First-principles data

With a learned potential, harmonic, on a structure that the potential relaxed and DFT didn't, we obtain for BaPbSrZn (F-43m) (element: Sr) a MLIP ratio of the top to the bottom of the first phonon gap (1 if gapless) of 1, a MLIP zero-point energy E_ZPE of 13.9 meV atom⁻¹, a harmonic lattice entropy at 298 K from ML force field phonons of 208.8 J/(mol K), a MLIP-predicted mean strontium phonon frequency of 90 cm⁻¹ and a 1D u_rms (Sr, 298 K, ML potential) of 0.123 Å.
With PBEsol, quasi-harmonic to first order, at constant pressure, with the electrons' part, if any, we obtain for LuNaO8Pd6 (Pm-3) a constant-pressure heat capacity at 300 K calculated with PBEsol of 325 J/(mol K).
With PET-OMAD-S (machine-learned potential), we obtain for AsGaIn2P2 (I-4m2) a lowest zone-center optical phonon frequency (negative if imaginary) of 52.84 cm⁻¹, a mean linear thermal expansivity at 300 K of 5.054 ppm/K, a Gruneisen gamma at 300 K of 0.629, a Cp (300 K) of 137.70 J/(mol K) and an entropy at 298.15 K of 198.60 J/(mol K).
With PBEsol, harmonic, at constant volume, we obtain for Au2HfPd (Pmmn) (element: Au) a vibrational heat capacity at 298 K from PBEsol harmonic phonon calculations of 97.2 J/(mol K).
With PBEsol, we obtain for HfTi3C4 (Pm-3m) a mean linear thermal expansivity at 300 K of 5.854 ppm/K, a Gruneisen gamma at 300 K of 1.630, a Cp (300 K) of 143.12 J/(mol K) and an entropy at 298.15 K of 113.92 J/(mol K).
With r2SCAN, harmonic, at constant volume, we obtain for antifluorite Li2O a harmonic heat capacity C_V at 298 K (r2SCAN) of 51.3 J/(mol K). When Li2O (Fm-3m) is measured, the heat capacity is 54.09 J/(mol K) (298.15 K, evaluated compilation).
Calculations on Ga3Ni3Si4 (Im-3m) with a learned potential, quasi-harmonic to first order, at constant pressure, on a structure that the potential relaxed and DFT didn't yield a constant-pressure heat capacity at 300 K from a machine-learning potential of 228 J/(mol K).
With PET-OMAD, quasi-harmonic to first order, at constant pressure (on a structure that the potential relaxed and DFT didn't), we obtain for NbO (Pm-3m) a constant-pressure heat capacity at 300 K from a machine-learning potential of 41.2 J/(mol K). Experiment gives NbO (Pm-3m) a heat capacity of 9.86 cal/(mol K) (298 K).
With PBEsol, we obtain for IrRu (P-6m2) a lowest zone-center optical phonon frequency (negative if imaginary) of 171.9 cm⁻¹, a mean linear thermal expansivity at 300 K of 5.866 ppm/K, an α_⊥c(300 K) of 5.163 ppm/K, a linear thermal expansivity along c at 300 K of 7.273 ppm/K, a Gruneisen gamma at 300 K of 2.253 and a Cp (300 K) of 48.64 J/(mol K).
With self-consistent phonons (a learned potential corrected by r2SCAN, on DFT's structure as the potential relaxed it when warm), we obtain for As4CuInSi2 (I-4) (temperature: 300) a vibrational free energy at 300 K from SCPH with an r2SCAN-corrected potential of -10.9 meV atom⁻¹, a vibrational entropy at 300 K by SCPH in a potential corrected to r2SCAN of 248.0 J/(mol K), a SCPH stabilisation temperature with a machine-learned force field corrected to the r2SCAN level of 0.0 K and a lattice anharmonicity σ at 300 K (SCPH with an r²SCAN-corrected force field, zero-point effects omitted) of 0.19.
With PBEsol, harmonic, at constant volume, we obtain for Ge2Sm2Zn (P4/mbm) (element: Zn) a vibrational heat capacity at 298 K from PBEsol harmonic phonon calculations of 120.5 J/(mol K).
With r2SCAN+rVV10, harmonic, we obtain for RbOH·2H2O (P4mm) a first phonon band gap edge ratio from r2SCAN (upper/lower, 1 when there is no gap) of 1.17, a ZPVE (r²SCAN) of 194.9 meV atom⁻¹, a r2SCAN vibrational entropy at 298 K of 148.5 J/(mol K) and a harmonic heat capacity C_V at 298 K (r2SCAN) of 116.1 J/(mol K).
Calculations on AuF4K (I4/mcm) with PET-OMAD-S (machine-learned potential) yield a lowest zone-center optical phonon frequency (negative if imaginary) of 51.03 cm⁻¹, a mean linear thermal expansivity at 300 K of 29.20 ppm/K, a Gruneisen gamma at 300 K of 0.926, a Cp (300 K) of 132.90 J/(mol K) and an entropy at 298.15 K of 195.84 J/(mol K).
With PBEsol, we obtain for LiSbTe2 (R-3m) a lowest zone-center optical phonon frequency (negative if imaginary) of 68.50 cm⁻¹, a mean linear thermal expansivity at 300 K of 23.65 ppm/K, an α_⊥c(300 K) of 23.44 ppm/K, a linear thermal expansivity along c at 300 K of 24.07 ppm/K, a Gruneisen gamma at 300 K of 1.692 and a Cp (300 K) of 100.16 J/(mol K).
With PET-OMAD-S (machine-learned potential), we obtain for zinc-blende GaN (F-43m) a mean linear thermal expansivity at 300 K of 4.116 ppm/K, a Gruneisen gamma at 300 K of 0.850, a Cp (300 K) of 35.92 J/(mol K) and an entropy at 298.15 K of 33.52 J/(mol K). In the lab, GaN (P63mc) shows a heat capacity of 35.16 J/(mol K) (300 K, handbook value) and a standard entropy of 36.5 J/(mol K) (powder, 298 K, heat-capacity calorimetry). In the lab, GaN (hexagonal, P63mc) shows a linear thermal expansion coefficient of 5.59 10⁻⁶/K (used for in-plane mismatch).
With PBEsol, we obtain for antifluorite Rb2Te (Fm-3m) a mean linear thermal expansivity at 300 K of 27.83 ppm/K, a Gruneisen gamma at 300 K of 1.303, a Cp (300 K) of 76.59 J/(mol K) and an entropy at 298.15 K of 166.77 J/(mol K).
Calculations on rock-salt SbTm with PBEsol, quasi-harmonic to first order, at constant pressure yield a constant-pressure heat capacity at 300 K calculated with PBEsol of 49.4 J/(mol K).
With a learned potential, harmonic, at constant volume, on a structure that the potential relaxed and DFT didn't, we obtain for Ge2LaRu2 (I4/mmm) (element: Ge) a MLIP harmonic C_V(298 K) of 116.5 J/(mol K).
Calculations on atokite (Pd3Sn) with PBEsol yield a lowest zone-center optical phonon frequency (negative if imaginary) of 114.3 cm⁻¹, a mean linear thermal expansivity at 300 K of 12.04 ppm/K, a Gruneisen gamma at 300 K of 2.557, a Cp (300 K) of 98.80 J/(mol K) and an entropy at 298.15 K of 151.48 J/(mol K). When it is measured, the linear thermal expansion coefficient is 12.8 10⁻⁶/K (293 K).
Calculations on YTaO4 (I41/amd) with PBEsol yield a lowest zone-center optical phonon frequency (negative if imaginary) of 85.70 cm⁻¹, a mean electronic dielectric constant ε_∞ of 3.950, a mean linear thermal expansivity at 300 K of 3.355 ppm/K, a Gruneisen gamma at 300 K of 0.618, a Cp (300 K) of 116.82 J/(mol K) and an entropy at 298.15 K of 138.78 J/(mol K). In the lab, YTaO4 (C2/c) shows a linear thermal expansion coefficient of 10 10⁻⁶/K (polycrystal, 298 to 1673 K, push-rod dilatometry). In the lab, YTaO4 (M' monoclinic, P2/c) shows a standard entropy of 115.6 J/(mol K) (powder, 298 K, cryogenic heat capacity measurements).
Calculations on antifluorite GeMg2 (at 3 gigapascals) with PET-OMAD-S (machine-learned potential) yield a lowest zone-center optical phonon frequency (negative if imaginary) of 230.8 cm⁻¹, a mean linear thermal expansivity at 300 K of 14.50 ppm/K, a Gruneisen gamma at 300 K of 1.398, a Cp (300 K) of 69.99 J/(mol K) and an entropy at 298.15 K of 86.13 J/(mol K). When GeMg2 (Fm-3m) at ambient pressure is measured, the linear thermal expansion coefficient is 15 10⁻⁶/K (300 K), the Grüneisen parameter is 1.38 (high-temperature value, thermal expansion), the heat capacity is 16.62 cal/(mol K) (298 K) and the standard entropy is 20.67 cal/(mol K) (298 K).
Calculations on half-Heusler FeSbTa (F-43m) with PET-OMAD-S (machine-learned potential) yield a lowest zone-center optical phonon frequency (negative if imaginary) of 178.5 cm⁻¹, a mean linear thermal expansivity at 300 K of 8.381 ppm/K, a Gruneisen gamma at 300 K of 1.893, a Cp (300 K) of 70.50 J/(mol K) and an entropy at 298.15 K of 92.97 J/(mol K).
Calculations on Ba2Mg17 (R-3m) with PET-MAD corrected by r2SCAN, by thermodynamic integration yield a heat of fusion by a potential corrected by DFT of 234 kJ/mol, a relative volume change upon melting from a DFT-corrected interatomic potential of 4.8 % and a melting temperature T_m of 1021 K. As measured, it has a melting point of 707 °C.
Calculations on LiSe2Y (R-3m) with PET-OMAD-S (machine-learned potential) yield an entropy at 298.15 K of 141.32 J/(mol K).